Calculations on the (10-11) surface of EuCd2Sb2 (P-3m1) (10.7 Å film) with PBEsol+SOC yield a calculated band gap of 0.00 eV. Experiment gives bulk EuCd2Sb2 (P-3m1) a band gap of 0.52 eV (4 K, infrared transmission edge).

With HSE06+D3, we obtain for 1T-SnSe2 a calculated least direct gap of 1.84 eV, a density of 6.21 g/cm³ and an energy above competing phases of -63 meV/atom. Experiment gives it a smallest direct gap of 1.97 eV (CdI2 type, single crystal, 77 K, allowed direct transitions, optical absorption edge) and a density of 6.01 g/cm³ (trigonal).

With r²SCAN, we obtain for F8 Rh1 Tl2 (C2/m) a mean interband ε2 from 800 to 2500 nm of 3.4.

With r²SCAN+rVV10, we obtain for PbO (Pmn21) a volume of 18.8 Å³ per atom. In the lab, PbO (P4/nmm) shows a volume of 19.63 Å³/atom (78 K, diffraction).

With r²SCAN, we obtain for O2 Sr1 (Pnma) a nearest neighbours (O–O) of 1.50 Å and a nearest neighbours (Sr–O) of 2.54 Å.

Calculations on Au2 Cu1 Pd6 Zn3 (Cmmm) with PBEsol yield a lowest optical phonon at the zone centre (negative if imaginary) of 75.03 cm⁻¹.

With r²SCAN+rVV10, we obtain for Cl6 In1 Tl1 Zn1 (P312) an energy above hull of 27 meV/atom, a cohesive energy of 3.00 eV/atom, a density of 3.95 g/cm³ and a formation energy with spin-orbit coupling of -1.362 eV/atom.

With HSE06, we obtain for a neutral cadmium vacancy defect (v_{Cd}) (site 1 of 3) in Cd3 Hg2 Mg1 Te6 (P3m1) (36-atom cell) a calculated widest gap near the Fermi level of 0.611 eV, a calculated gap between filled and empty levels of 0.000 eV and a largest spin moment on one atom of 0.000 μB.